DFT results

HSE06 gives rhombohedral Ra4SrO5 [No. 166] a calculated direct band gap of 3.25 eV, a calculated band gap including spin-orbit coupling of 3.10 eV, a theoretical density of 8.09 g/cc and an energy above the lowest-energy combination of other phases of 31 meV/atom.
r²SCAN+rVV10 predicts that orthorhombic BaWO3Br2 [No. 44] has a theoretical density of 6.01 g/cc, an energy above the lowest-energy combination of other phases of 186 meV/atom and a cohesive energy Ec of 5.40 eV per atom.
PBEsol predicts that wurtzite GaN [P63mc] (+1.5% biaxial strain in the (0001) plane, other dimensions held) has a ⟨dNN⟩ of 1.965 Å, a d_min(N–first shell) of 1.965 Å and a maximum first-shell bond length around nitrogen of 1.968 Å.
PBEsol predicts that rhombohedral Li3GaF6 (lithium hexafluorogallate) [No. 146] has a formation enthalpy of -2.9 eV per atom.
HSE06@PBE predicts that orthorhombic AlB3N3As [No. 44] has a calculated minimum vertical band gap of 2.931 eV.
r²SCAN predicts that tetragonal RuNiSi4 [No. 123] has a mean atomic volume of 14 A^3/atom.
HSE06 predicts that triclinic Ba2(CO3)(TeO3) [No. 2] has a calculated band gap of 4.4 eV.
HSE06 predicts that monoclinic PbCuScS3 [No. 11] has a calculated band gap of 1.9 eV.
PBE predicts that tetragonal PdNiSi4 [No. 123] has a mean atomic volume of 15 A^3/atom.
r²SCAN predicts that cubic AcRh2 [No. 227] has a formation enthalpy of -0.6 eV per atom.
PBE+D3(BJ) gives an atomically thin sheet of monoclinic SnPtS4 [No. 12] (4 layers) a cleavage energy Ecl of 0.4 J/m2.
r²SCAN+rVV10 predicts that cubic TlLuSe2 [No. 227] has a theoretical density of 8.15 g/cc, an energy above the lowest-energy combination of other phases of 63 meV/atom and a cohesive energy Ec of 4.56 eV per atom.
As measured, CuFeO2 (R-3m) has a saturation moment per atom of 1.25 μB (delafossite, rhombohedral, powder, in a saturating field, 8 K, pulsed-field magnetization). r²SCAN+U predicts that rhombohedral cuprous ferrite has a magnetic moment of 0.0 μB/atom.
Our DFT code (PBE) with saddles predicts that a layer of TiN (thickness 6 nm) with C atoms along the Σ = 5 (210) CSL boundaries has a log10 TTF (hours) of -0.35, an E_sol(Cu) of 0.375 eV, a migration barrier of copper of 0.856 eV and a grain boundary energy (GBE) of 1.89 J/m2.
r²SCAN gives rhombohedral KAuH2 [No. 166] a mean atomic volume of 22 A^3/atom.
r²SCAN gives trigonal ordered CdSe0.5Te0.5(11-20) surface [No. 156] (6.7 Å film) a valence band maximum below the vacuum level of 5.9 eV.
r²SCAN+rVV10 gives Li3Br2Cl [Cmc21] a formation enthalpy of -1.8 eV per atom.
r²SCAN gives tetragonal CeIr2Pt2B4 [No. 81] a formation enthalpy of -0.6 eV per atom.
r²SCAN gives monoclinic CoAlV2O8 [No. 8] a theoretical density of 4.12 g/cc, an energy above the lowest-energy combination of other phases of 31 meV/atom and a cohesive energy Ec of 5.76 eV per atom.
MACE-MPA-0 (machine-learned potential) predicts that tetragonal ScBS3 [No. 119] has an incompressibility of 92 GPa.
PET-OMAD-S (machine-learned potential) gives B11 TiAg a C44 of 59.89 GPa, a νH of 0.367, a vL (polycrystal) of 4.439 km s⁻¹, a polycrystalline transverse sound velocity of 2.033 km s⁻¹ and an elastic Debye temperature θD of 267.8 K.
LDA predicts that rhombohedral CoNi(11-20) surface [No. 166] (4.9 Å film) has an electronic density of states near the Fermi level (within about 0.2 eV) of 1.428 states/eV per atom and a largest single-site spin moment (m_max) of 1.842 Bohr magnetons.
VASP (PBEsol) gives beryllium-doped BP containing 40 mol% BAs, with a dopant concentration of 10^17.15 cm⁻³, after growth in 10^−3 bar of hydrogen at 900 °C and anion share 0 followed by annealing at 575 °C a log10 of the hole concentration in cm⁻³ of 17.09, an acceptor binding energy of 0.0608 eV and a supersaturation of the dopant of -0.709 eV.
SevenNet-l3i5 (machine-learned potential) gives rhombohedral RbS3Cl [No. 160] a formation enthalpy of -0.3 eV per atom.
Measurements on unstrained Ca3BN3 (P4/mmm) find a volume of 14.78 Å³/atom (diffraction). MS2 predicts that tetragonal Ca3BN3 [No. 123] (-1.2% biaxial strain in the (001) plane) has a mean atomic volume of 14 A^3/atom.
r²SCAN+rVV10 predicts that Cs2HfTe3 [C2/c] has a magnetic moment of 0.0 μB/atom.
r²SCAN gives cubic ScMgRhPt [No. 216] a formation enthalpy of -1.0 eV per atom.
AM05 predicts that L12 Pt3Sn [Pm-3m] has an electronic density of states near the Fermi level (within about 0.2 eV) of 0.296 states/eV per atom and a mean Fermi speed of 3.162 10⁵ m/s.
r²SCAN+rVV10 with independent particles and HSE06's gap, at 589 nm gives rhombohedral Al4Si4C7 [No. 166] a birefringence at 589 nm (if below the direct band gap) of 0.174 and a refractive index at 589 nm (for photon energies below the direct gap) of 2.67.
In the lab, AgBr (phase not stated) shows a smallest direct gap of 4.44 eV (4.2 K, exciton peak plus binding energy, optical absorption). rSCAN gives cubic AgBr (silver bromide) [No. 216] a calculated minimum vertical band gap of 1.474 eV.
HSE06 gives AuSbCl7 [C2] a calculated direct band gap of 2.28 eV.
a learned potential, harmonic, on a structure that the potential relaxed and DFT didn't gives tetragonal KAlSiO4 [No. 82] a lowest zone-center optical phonon frequency (MLIP, imaginary shown as negative) of 101 cm⁻¹, a MLIP highest zone-center phonon frequency without the non-analytical correction of 1042 cm⁻¹, a lowest vibrational wavenumber among modes that double the unit cell (machine-learned force field, negative when imaginary) of 23 cm⁻¹, a most negative phonon frequency (MLIP, 0 if no imaginary modes) of 0 cm⁻¹, a phonon ω_max (MLIP) of 1131 cm⁻¹ and a mean phonon frequency ⟨ω⟩ (MLIP) of 463 cm⁻¹.